First-principles data

Q: What does r²SCAN give for Sr2Cu2US5 (space group No. 12)?
A: The ρ is 5.34 g/cm^3.

Q: What does r²SCAN give for the lutetium cobalt phosphide Lu$_{2}$Co$_{12}$P$_{7}$ (space group P$\bar{6}$)?
A: The ρ is 8.71 g/cm^3.

Task: estimate the r²SCAN result for Mg$_{2}$PbSiBi$_{4}$ (space group I$\bar{4}$).
Answer: ρ 6.429 g/cm^3, nearest-neighbor distance averaged over all atoms 2.776 angstrom, lattice parameter a 6.661 angstrom, unit-cell parameter c 13.04 angstrom and mean distance d$_{avg}$ of the 4 nearest atoms from the Bi site 2.869 angstrom

Task: estimate the r²SCAN result for Hg$_{6}$S$_{4}$SeTe (space group P3m1).
Answer: ρ 7.539 g/cm^3, nearest-neighbor distance averaged over all atoms 2.601 angstrom, lattice parameter a 4.299 angstrom, unit-cell parameter c 21.17 angstrom and mean distance d$_{avg}$ of the 4 nearest atoms from the Hg site 2.641 angstrom

Q: What does r²SCAN give for the strontium nickel zinc arsenide Sr$_{2}$NiZn$_{2}$As$_{3}$ (space group P6$_{3}$/mmc)?
A: The ρ is 5.56 g/cm^3, the energy above the convex hull of competing phases is 42 meV atom⁻¹, the E$_{coh}$ per atom is 3.29 eV per atom and the D(E$_{F}$) is 0.31 per eV per atom.

Task: estimate the GGA-PBEsol result for intermetallic CsTi$_{4}$Ta$_{6}$In$_{4}$ (space group P4/mmm).
Answer: ρ 8.94 g/cm^3, energy above the convex hull of competing phases 107 meV atom⁻¹ and D(E$_{F}$) 1.13 per eV per atom

Task: estimate the GGA-PBEsol result for the titanium niobium chromium nitride Ti$_{2}$Nb$_{2}$CrN$_{5}$ (space group R$\bar{3}$m) (R$\bar{3}$m-ordered, unlike-pair fraction 14%).
Answer: ρ 6.982 g/cm^3, nearest-neighbor distance averaged over all atoms 2.108 angstrom, lattice parameter a 3.009 angstrom and unit-cell parameter c 73.44 angstrom

Q: What does r2SCAN+rVV10 give for GeAs$_{2}$Se$_{4}$ (space group R$\bar{3}$m)?
A: The ρ is 5.63 g/cm^3, the energy above the convex hull of competing phases is 73 meV atom⁻¹ and the E$_{coh}$ per atom is 3.12 eV per atom.

Q: What does GGA-PBEsol give for AuCu3-type LuGa$_{3}$?
A: The ρ is 9.03 g/cm^3 and the D(E$_{F}$) is 0.43 per eV per atom.

Task: estimate the r2SCAN+U result for FeTiF6 (space group C2).
Answer: ρ 3.55 g/cm^3

Q: What does r2SCAN+rVV10 give for the iridium molybdenum oxide IrMoO$_{5}$ (space group P$\bar{1}$)?
A: The ρ is 7.91 g/cm^3, the energy above the convex hull of competing phases is 82 meV atom⁻¹, the E$_{coh}$ per atom is 5.51 eV per atom and the D(E$_{F}$) is 0.25 per eV per atom.

Task: estimate the r2SCAN+U result for AgMo(SO$_{4}$)$_{2}$ (space group C2/m).
Answer: ρ 4.09 g/cm^3

Q: What does r2SCAN+rVV10 give for the bismuth copper indium selenide BiCuInSe$_{4}$ (space group I$\bar{4}$m2)?
A: The ρ is 6.86 g/cm^3, the energy above the convex hull of competing phases is 214 meV atom⁻¹, the E$_{coh}$ per atom is 3.13 eV per atom and the D(E$_{F}$) is 0.57 per eV per atom.

Task: estimate the r²SCAN result for intermetallic Ba$_{2}$Mg$_{2}$AlGa (space group Imma).
Answer: ρ 3.689 g/cm^3, nearest-neighbor distance averaged over all atoms 3.120 angstrom, lattice parameter a 6.811 angstrom, lattice parameter b 6.844 angstrom, unit-cell parameter c 16.22 angstrom and mean bond length at the Ga site for 4-fold coordination 2.882 angstrom

Task: estimate the GGA-PBEsol result for Pd$_{2}$PoTe (space group P$\bar{6}$m2).
Answer: ρ 10.42 g/cm^3, energy above the convex hull of competing phases 4 meV atom⁻¹ and D(E$_{F}$) 0.49 per eV per atom

Q: What does GGA-PBEsol give for the rubidium gold telluride RbAuTe (space group P6$_{3}$/mmc)?
A: The ρ is 6.898 g/cm^3, the nearest-neighbor distance averaged over all atoms is 3.053 angstrom, the lattice parameter a is 4.684 angstrom, the unit-cell parameter c is 10.39 angstrom and the mean distance d$_{avg}$ of the 12 nearest atoms from the Rb site is 3.750 angstrom.
Measurements on it find a = 4.681, c = 10.375 Å (diffraction).

Q: What does r2SCAN+rVV10 give for magnesium selenide (MgSe) (space group P$\bar{4}$3m)?
A: The ρ is 3.02 g/cm^3, the energy above the convex hull of competing phases is 182 meV atom⁻¹ and the E$_{coh}$ per atom is 3.55 eV per atom.
When MgSe (phase not stated) is measured, the density is 4.21 g/cm³ and the cohesive energy is 662 kJ/mol (heats of formation).

Q: What does r2SCAN+rVV10 give for the potassium magnesium zinc fluoride K$_{2}$MgZnF$_{6}$ (space group P4/mmm)?
A: The ρ is 3.67 g/cm^3, the energy above the convex hull of competing phases is 1 meV atom⁻¹ and the E$_{coh}$ per atom is 4.30 eV per atom.

Task: estimate the r²SCAN result for lanthanum(III) molybdate (La$_{2}$Mo$_{3}$O$_{12}$) (space group C2/c).
Answer: ρ 4.87 g/cm^3, energy above the convex hull of competing phases -7 meV atom⁻¹ and E$_{coh}$ per atom 6.20 eV per atom
Experimentally, it has a density of 4.77 g/cm³ (289 K).

Q: What does r²SCAN give for intermetallic LiPdCu$_{6}$ (space group P4/nmm) ((2+2) SL)?
A: The ρ is 8.556 g/cm^3, the nearest-neighbor distance averaged over all atoms is 2.546 angstrom, the lattice parameter a is 3.650 angstrom, the unit-cell parameter c is 14.41 angstrom, the mean bond length at the Pd site for 12-fold coordination is 2.591 angstrom and the mean bond length at the Li site for 12-fold coordination is 2.549 angstrom.

Task: estimate the HSE result for Ba$_{2}$HgSOBr$_{2}$ (space group Cm).
Answer: ρ 5.109 g/cm^3, nearest-neighbor distance averaged over all atoms 2.620 angstrom, lattice parameter a 14.18 angstrom, lattice parameter b 4.410 angstrom, unit-cell parameter c 8.515 angstrom and lattice angle β of the conventional cell 123.5 deg

Q: What does r2SCAN+rVV10 give for non-crystalline In-Ga-Ge-O (cation ratio In:Ga:Ge = 45:28:27) (remark: a learned potential made the glass)?
A: The mass density is 5.76 g/cm^3.

Q: What does r2SCAN+rVV10 give for CdZn3Te4 (space group P-4m2)?
A: The ρ is 5.74 g/cm^3, the energy above the convex hull of competing phases is 9 meV atom⁻¹ and the E$_{coh}$ per atom is 2.57 eV per atom.

Task: estimate the r2SCAN+rVV10 result for non-crystalline germanium-antimony-tellurium-selenium (38 at.% Ge, 6 at.% Sb, 29 at.% Te and 27 at.% Se) (remark: a learned potential made the glass).
Answer: mass density 5.16 g/cm^3

Task: estimate the a learned potential result for non-crystalline germanium-antimony-tellurium (33 at.% Ge, 5 at.% Sb and 62 at.% Te).
Answer: mass density 5.506 g/cm^3, number density of atoms 30.374 atoms/nm³ and ⟨CN⟩ 2.933

Q: What does r²SCAN give for the hafnium zinc silicide Hf$_{3}$ZnSi$_{3}$ (space group C2/m)?
A: The ρ is 9.87 g/cm^3, the energy above the convex hull of competing phases is 57 meV atom⁻¹, the E$_{coh}$ per atom is 5.61 eV per atom and the D(E$_{F}$) is 0.23 per eV per atom.

Task: estimate the r²SCAN result for intermetallic Lu$_{3}$ZrRu$_{4}$ (space group C2/m).
Answer: ρ 11.84 g/cm^3, nearest-neighbor distance averaged over all atoms 2.810 angstrom, lattice parameter a 9.332 angstrom, lattice parameter b 6.596 angstrom, unit-cell parameter c 10.40 angstrom and lattice angle β of the conventional cell 116.6 deg

Q: What does r²SCAN give for intermetallic Zr$_{6}$Pd$_{7}$Al$_{16}$ (space group Fm$\bar{3}$m)?
A: The ρ is 6.06 g/cm^3, the energy above the convex hull of competing phases is -26 meV atom⁻¹, the E$_{coh}$ per atom is 4.95 eV per atom and the D(E$_{F}$) is 0.26 per eV per atom.

Q: What does r²SCAN give for Bi$_{5}$As$_{4}$S (space group Immm)?
A: The ρ is 8.554 g/cm^3, the nearest-neighbor distance averaged over all atoms is 2.945 angstrom, the lattice parameter a is 4.290 angstrom, the lattice parameter b is 6.000 angstrom, the unit-cell parameter c is 20.77 angstrom and the mean distance d$_{avg}$ of the 6 nearest atoms from the S site is 3.019 angstrom.

Task: estimate the r²SCAN result for the indium gallium telluride InGaTe$_{3}$ (space group Cc).
Answer: ρ 5.44 g/cm^3, energy above the convex hull of competing phases 3 meV atom⁻¹ and E$_{coh}$ per atom 2.84 eV per atom

Q: What does r²SCAN give for Cs4NaPbNS3 (space group P1)?
A: The ρ is 4.02 g/cm^3, the energy above the convex hull of competing phases is 63 meV atom⁻¹ and the E$_{coh}$ per atom is 3.00 eV per atom.

Q: What does r2SCAN+rVV10 give for the silver indium titanium sulfide Ag$_{3}$InTiS$_{4}$ (space group P$\bar{4}$3m) (remark: elastically unstable)?
A: The ρ is 4.54 g/cm^3.